Computed values

Compound & Symmetry & Case & Method & Remark & Result & experiment \\
\hline
orthorhombic Sn$_{2}$BaTe$_{3}$ & #26 & - & r2SCAN+rVV10 & - & average electron effective mass 0.27 m_0 & - \\
ZrTiPt6 & P63/mmc & - & r²SCAN & - & L* value 82; CIELAB a* (+ red, − green) -1; b* coordinate in CIELAB colour space -2; chroma in the CIE L*a*b* colour space 2 & - \\
monoclinic ZrCu$_{2}$Te$_{3}$ & #12 & - & HSE06 + spin-orbit coupling & - & Seebeck coefficient α at 300 K without doping 101 uV/K; Seebeck coefficient α at 600 K without doping 36 uV/K; Seebeck coefficient α at 900 K without doping 15 uV/K & - \\
BaY2O4 & Pnma & - & r2SCANh & - & calculated band gap 4.68 eV & - \\
Hf2ZrSnS8 & P-1 & C2/m order & HSE06+D3(BJ) & - & calculated band gap 1.52 eV & - \\
rhombohedral Nb$_{2}$Ba$_{4}$TeO$_{12}$ & #160 & electrons & r2SCAN + spin-orbit coupling & - & Seebeck coefficient (1e+18 cm⁻³ doping, 300 K) -612 uV/K; Seebeck coefficient (1e+19 cm⁻³ doping, 300 K) -416 uV/K; Seebeck coefficient (1e+20 cm⁻³ doping, 300 K) -238 uV/K; Seebeck coefficient (1e+21 cm⁻³ doping, 300 K) -135 uV/K & - \\
R-3m KErTe2(0001) on Pnnm OsP2(010) & - & - & r2SCAN+rVV10 & - & interface separation energy 0.36 J/m2; shortest film–substrate distance 3.22 angstrom; potential step due to the interface dipole -2.82 eV & - \\
orthorhombic CrBaN$_{2}$ & #64 & - & HSE06 & - & calculated band gap 0.75 eV & - \\
tetragonal NbTaSr$_{2}$O$_{6}$ & #123 & - & TM & - & D(E) averaged from about 0.4 eV below to about 0.4 eV above E$_{F}$ 0.249 states/eV per atom & - \\
P-62m Pd2Si(0001) on Pa-3 SrN2O6(111) & - & - & r2SCAN+rVV10 & this method failed a lab check: work of separation & interface separation energy 0.43 J/m2 & - \\
MoSe$_{2}$(0001) [P6$_{3}$/mmc] covered by Xe(111) [Fm-3m] & - & - & r2SCAN+rVV10 with HSE06 band edges & - & VBM of Xe relative to MoSe$_{2}$ -2.66 eV; CBM of Xe relative to MoSe$_{2}$ 2.90 eV & - \\
Heusler Pd$_{2}$LiGe & #225 & - & rev-vdW-DF2 & - & formation energy per atom -0.59 eV per atom & - \\
rhombohedral Cr$_{5}$Sr$_{5}$O$_{14}$ & #166 & - & r2SCAN+U & - & degree of spin polarisation at the Fermi energy 99 % & - \\
hexagonal Sn$_{2}$InNi$_{3}$ & #191 & - & PBEsol & - & lowest zone-centre optic mode frequency (negative when imaginary) 83.10 cm-1 & - \\
Cu3Au(111) on Pt2Si(101) (ThH2 structure) & - & - & r2SCAN+rVV10 & - & work of interfacial separation per unit area 2.59 J/m2; W$_{ad}$ (capped at 2γ_metal) 2.59 J/m2; Young–Dupré contact angle 54 degrees; interfacial spacing d 2.04 angstrom & - \\
Zr4GaC2 & Cmcm & - & r²SCAN & - & SC gap 0.036 meV; λ$_{L}$ 68 nm; superconducting coherence length 1700 nm; electronic specific heat coefficient γ including electron-phonon enhancement 10 mJ/(K² mol of formula units); total density of states at E$_{F}$ (spin up + spin down) 0.45 per eV per atom; ω$_{p}$ 3.4 eV & - \\
monoclinic RuCs$_{4}$O$_{4}$ & #12 & - & r2SCAN+rVV10 & - & separation of the two highest valence bands in the VBM spin channel 0.01 eV & - \\
orthorhombic Rh$_{3}$Sr$_{2}$Sb$_{4}$ & #69 & - & r²SCAN & - & B$_{0}$ 48 GPa & - \\
cubic FeYF$_{6}$ & #225 & - & r2SCAN+U & - & mass per unit volume 3.10 g/cc & - \\
trigonal MoTaC & #156 & - & r²SCAN & - & rigidity modulus 159 GPa; Young's modulus of elasticity 400 GPa; ν 0.26; mass per unit volume 12.2 g/cc; bulk modulus B 275 GPa; universal elastic anisotropy index 0.27 & - \\
chalcopyrite copper gallium sulfide & - & Rh on the Cu site (Rh$_{Cu}$), substitution level 1/8 & HLE16 & - & M$_{tot}$ per cell 2.004 μ_B; highest spin magnetic moment among all atomic sites 1.340 μ_B & - \\
zinc-blende boron phosphide & - & - & PBEsol+D3(BJ) & - & volume per atom 11.3 Å³ per atom & volume = 11.68 Å³/atom (diffraction) \\
YMnInTe3 & P21/m & - & r2SCAN+rVV10 & - & average electron effective mass 1.20 m_0 & - \\
BiSbTe$_{3}$ & - & sheet, uniaxially strained by +1% along a shortest lattice vector & PBEsol+D3(BJ) & - & calculated minimum direct band gap 1.028 eV & - \\
U2N2Se & P-3m1 & - & r²SCAN & - & L* value 57 & - \\
hexagonal ScCu$_{4}$La$_{3}$O$_{8}$ & #194 & - & r²SCAN & - & net spin moment 0.00 Bohr magnetons per atom & - \\
trigonal Ge$_{3}$Te$_{2}$Se & #164 & - & evGW0 from r2SCAN & - & lowest direct quasiparticle bandgap at the evGW₀ level 0.40 eV & - \\
orthorhombic calcium thioaluminate (CaAl$_{2}$S$_{4}$) & #66 & - & TPSS & doubtful & m$_{h}$* (harmonic average over directions) 0.795 m_0 & - \\
P63/mmc WSe2(0001) on P-3m1 MgAl2C2(10-11), fit 3 & - & - & r2SCAN+rVV10 with HSE06 band edges & - & VBM of WSe$_{2}$ relative to MgAl$_{2}$C$_{2}$ -0.770 eV; CBM of WSe$_{2}$ relative to MgAl$_{2}$C$_{2}$ -1.88 eV & - \\
monoclinic magnesium dimolybdate (MgMo$_{2}$O$_{7}$) & #14 & - & r2SCAN+rVV10 & - & mass per unit volume 3.65 g/cc; energy relative to competing phases 34 meV per atom; atomization energy per atom 5.70 eV per atom & - \\
Na$_2$PuSbS$_4$ & P2/m, monoclinic & - & r²SCAN & - & m$_{h}$ at 5° to [100] 5.7 m_0; effective mass of holes in the b direction 15 m_0; hole effective mass at 5 degrees from the direction perpendicular to the ab plane 25 m_0 & - \\
tetragonal Pd$_{3}$ZrSc$_{2}$ & #123 & - & r²SCAN & - & unscreened plasma frequency 5.13 eV; Fermi velocity v$_{F}$ (rms) 5.18 ×10⁵ m/s; ρ$_{0}$ × λ 10.4 ×10⁻¹⁶ Ω m²; plasma frequency along the direction where it is lowest 4.13 eV; largest intraband plasma frequency 5.56 eV; ρλ along the most favorable axis 9.06 ×10⁻¹⁶ Ω m² & - \\